PET-OMAD-S (machine-learned potential) gives Si2GeGa in Cm (remark: doubtful: it relaxed to a cell whose proportions differ from the given one's by over 8%) a formation enthalpy of 0.20 eV/atom. PBEsol gives Cs2SeI6 in Fm-3m a formation enthalpy of -0.96 eV/atom. r2SCAN predicts that ScHf2NbC3N in R3m has a formation enthalpy of -1.25 eV/atom. r2SCAN gives PrCuGe2 in Cmcm a formation enthalpy of -0.65 eV/atom. r2SCAN gives CaHgTi2O6 in P42212 a formation enthalpy of -2.78 eV/atom. PET-OMat-S (machine-learned potential) predicts that Zr5Ni3 in P4/mmm has a formation enthalpy of -0.29 eV/atom. r²SCAN+rVV10 predicts that Cr2S2BrCl in Pmm2 has a formation enthalpy of -1.18 eV/atom. r²SCAN+U predicts that Li3Fe2SbO6 in Cm has a formation enthalpy of -1.88 eV/atom. RPA@r²SCAN gives Mn4BC in I422 a formation enthalpy of -0.11 eV/atom. B3LYP predicts that monoclinic CrCl3 (remark: it relaxed far from the starting structure) has a formation enthalpy of -1.47 eV/atom. Measurements on CrCl3 (C2/m) find a formation enthalpy of -570.3 kJ/mol (monoclinic, 298 K). r2SCAN gives Ta2NbMoC3 in R3m a formation enthalpy of -0.49 eV/atom. r²SCAN+rVV10 gives KSmS2 in R-3m a formation enthalpy of -2.18 eV/atom. r²SCAN+D3(BJ)-ATM predicts that Zn6SSeTe4 in P3m1 has a formation enthalpy of -0.62 eV/atom. SCAN gives Ta2AuAl in I4/mmm a formation enthalpy of -0.40 eV/atom. MS-PBEl gives AgBPbO4 in I-4 a formation enthalpy of -1.07 eV/atom. r2SCAN gives BiAlO3 in R3m a formation enthalpy of -2.26 eV/atom. r2SCAN predicts that T′-phase Nd2CuO4 has a formation enthalpy of -2.83 eV/atom. PET-OMAD-S+D3(BJ) (machine-learned potential) gives Al5AsSb4 in Imm2 a formation enthalpy of -0.08 eV/atom. r²SCAN+rVV10 gives C24H24Cl6Sb in P-1 a formation enthalpy of -0.18 eV/atom. r2SCAN predicts that La2Ni in P-62m has a formation enthalpy of -0.17 eV/atom. MS2 gives YGe2 in I4/mmm a formation enthalpy of -0.47 eV/atom. LDA gives D024 ZrPd3 in P63/mmc a formation enthalpy of -0.89 eV/atom. In the lab, it shows a formation enthalpy of -337.6 kJ/mol (powder, direct synthesis calorimetry). r2SCAN predicts that ScZr2Ti2 in P4/mbm has a formation enthalpy of 0.08 eV/atom. r²SCAN+rVV10 gives TlPbInBr6 in P-31c a formation enthalpy of -0.98 eV/atom. r2SCAN gives CoPt2 in Cmcm a formation enthalpy of -0.10 eV/atom. PET-OMat-S (machine-learned potential) predicts that NaInZrSe3 in P21/m has a formation enthalpy of -1.05 eV/atom. HSE06 gives SrYPb4 in I-4m2 a formation enthalpy of -0.26 eV/atom. r2SCAN gives Cu7P12S9Cl7 in P63mc a formation enthalpy of -0.43 eV/atom. SevenNet-0 (machine-learned potential) predicts that K2HgSiTe4 in P4/nbm (P-42m order with 100% unlike pairs) has a formation enthalpy of -0.56 eV/atom. r²SCAN+rVV10 predicts that MgS2O6·6H2O in P-1 has a formation enthalpy of -1.32 eV/atom. r2SCAN predicts that Mg2SiGeO6 in C2/m has a formation enthalpy of -2.56 eV/atom. r²SCAN+rVV10 gives C22H18CoN2O10 in P-1 a formation enthalpy of -0.42 eV/atom.